DFT results

[DFT-r2SCAN] Gd2O7Pb2 [Fd-3m]: highest magnetic moment on any atom = 6.87 μ_B, magnetization = 0.00 T, magnetic energy difference ΔE = E_other − E_FM (lowest-energy other order) = -2 meV per magnetic atom
[DFT-r2SCAN] Cu2FeSnTe4 [I-42m]: highest magnetic moment on any atom = 3.28 μ_B, magnetization = 0.00 T, magnetic energy difference ΔE = E_other − E_FM (lowest-energy other order) = -25 meV per magnetic atom
[r2SCAN+U] CoMg30MnO32 [P4/mmm] (remark: the magnetic order is undecided): highest magnetic moment on any atom = 4.17 μ_B, magnetization = 0.04 T, magnetic energy difference ΔE = E_other − E_FM (lowest-energy other order) = -32 meV per magnetic atom
[DFT-r2SCAN] FeMn2Nb2Si [C2/m]: highest magnetic moment on any atom = 2.26 μ_B, magnetization = 0.00 T, absolute spin polarisation at the Fermi level = 0.00 %, magnetic energy difference ΔE = E_other − E_FM (lowest-energy other order) = -40 meV per magnetic atom
[r2SCAN+U] Lu2NiO5 [P212121]: highest magnetic moment on any atom = 0.99 μ_B, magnetization = 0.00 T, magnetic energy difference ΔE = E_other − E_FM (lowest-energy other order) = -5 meV per magnetic atom
[DFT-r2SCAN] HfLu11O48Y12 [P1] (remark: the magnetic order is undecided): highest magnetic moment on any atom = 0.44 μ_B, magnetization = 0.01 T, magnetic energy difference ΔE = E_other − E_FM (lowest-energy other order) = 0.0 meV per magnetic atom
[DFT-r2SCAN] Co8Sn4Y3 [P6_3mc] (remark: the magnetic order is undecided): highest magnetic moment on any atom = 1.98 μ_B, magnetization = 0.00 T, absolute spin polarisation at the Fermi level = 0.00 % [observed: saturation moment per atom 0.1693 μB (polycrystal, 2 K, isothermal magnetisation)]
[DFT-r2SCAN] GaSc6Si2 [P-62m]: highest magnetic moment on any atom = 0.52 μ_B, magnetization = 0.31 T, absolute spin polarisation at the Fermi level = 94 %, magnetic energy difference ΔE = E_other − E_FM (lowest-energy other order) = 39 meV per magnetic atom